First-principles data

Crystal  Symmetry  Case  Theory  Result  experimental value
δ-GaSe  -  sheet, 2 layers  PBEsol+D3(BJ)  cleaving energy 0.48 J m⁻²  -
Hf2CoP  P21/m  -  DFT (PBE)  volumetric mass density 11.47 g/cm3; average distance from each atom to its closest neighbor 2.469 angstrom; cell length a 5.184 angstrom; unit-cell parameter b 3.592 angstrom; lattice parameter c 7.376 angstrom; β angle of the conventional unit cell 109.6 deg  a = 5.224, b = 3.679, c = 7.067 Å (experimental cell quoted from ICSD 84827, on the paper's own axes)
Hg2GeO4  C2/c  -  r2SCAN+rVV10  magnetic moment per atom 0.00 μ_B/atom  -
Sc6GaC2Bi  P4/mmm  -  PET-MAD-S 1.6 (machine-learned potential)  lowest zone-centre optic mode frequency (negative when imaginary) 91.64 cm⁻¹  -